| Formula | Space group | System | Method | Remark | Result | expt. |
|---|---|---|---|---|---|---|
| Zr₂SeS₃ | #12 | Zrᵢ, defect formation energy minimized over growth conditions | r2SCAN+rVV10 with HSE06 band edges | further charges may be stable | formation energy with Fermi level at valence band top (charge +4) -4.09 eV; formation energy with Fermi level at valence band top (charge +3) -3.02 eV; formation energy with Fermi level at valence band top (charge +2) -1.92 eV; formation energy with Fermi level at valence band top (charge +1) -0.63 eV; formation energy with Fermi level at valence band top (charge 0) 0.70 eV | - |
| PbFe₇(SO₄)₈(OH)₇·H₂O | #1 | - | r2SCAN+U+rVV10 | - | lead of parallel spins over the best other order -59 meV per magnetic atom | - |
| ScW2Mo8 | C2/m | - | r2SCAN | - | field gradient Vzz (Sc) -0.30 ×10²¹ V/m²; field gradient's asymmetry (Sc) 0.11; quadrupole coupling size (Sc) 1.62 MHz; highest NQR line (Sc) 0.346 MHz; field gradient Vzz (W) 2.55 ×10²¹ V/m²; field gradient's asymmetry (W) 0.47 | - |
| Na2CuTiO4 | P-1 | - | r2SCAN | without LO-TO splitting | highest zone-center phonon frequency 661 cm-1 | - |
| CaEuPd₄Tl₂ | #187 | - | r2SCAN | - | unscreened plasma energy of free electrons 4.46 eV; least unscreened plasma energy over polarisations 3.10 eV; lowest plasmon 10.26 eV; plasmonic quality −ε1/ε2 at 633 nm 0.61; sunlight absorbed by an opaque piece 35 %; daylight through a 10 nm film 41 % | - |
| Y₂RuRh | #123 | - | r2SCAN | - | absorption of a small sphere in water (400 to 700 nm) 21 μm²/μm³; absorption of a small sphere in water (700 to 1350 nm) 7.0 μm²/μm³ | - |
| InAl₃P₄ (100) | #31 | - | r2SCAN | - | surface energy 0.86 J/m2 | - |
| Ba₄CdRe₂O₁₂ | #160 | - | r2SCAN | - | energy above hull 0.0 meV/atom; cohesive energy 5.50 eV/atom; density 7.08 g/cm³; formation energy with spin-orbit coupling -2.420 eV/atom | - |
| Ba₃MgO₄ | #63 | - | r2SCAN | - | net magnetic moment 0.00 μB/atom | - |
| Rb₈AuI₄Cl₃ | #166 | - | r2SCAN+rVV10 | - | volume 42.1 Å³/atom | - |
| RuPt₂Al₄ | #166 | - | r2SCAN | - | reflectance (450 nm) 48 %; reflectance (550 nm) 50 %; reflectance (633 nm) 41 %; reflectance (650 nm) 39 % | - |
| gamma-silver sulfide iodide | - | - | r2SCAN | - | mean Bader basin volume (Ag) 20.2 Å³; mean Bader basin volume (S) 21.3 Å³; mean Bader basin volume (I) 36.4 Å³ | - |
| SbAsN6 | R3 | - | BLYP+D3(BJ)+SOC | - | hole mass (harmonic mean over directions) 0.565 m_e; shear modulus (Hill average) 45.35 GPa; Young's modulus (Hill average) 118.0 GPa; elastic constant C11 117.1 GPa; elastic constant C12 79.33 GPa | - |
| ScCl₃·6H₂O | #14 | - | r2SCAN+rVV10 | - | bulk modulus 19 GPa | - |
| C₅₂H₄₆O₄ | #2 | pressure: 2 GPa | PET-MAD-S 1.6+D3(BJ) (machine-learned potential) | - | volume 8.2 Å³/atom | C52H46O4 (P-1) at ambient pressure: volume 9.51 Å³/atom (100 K, diffraction) |
| Co2FeSn | P4/mmm | - | HSE06 | - | formation energy -0.19 eV/atom | - |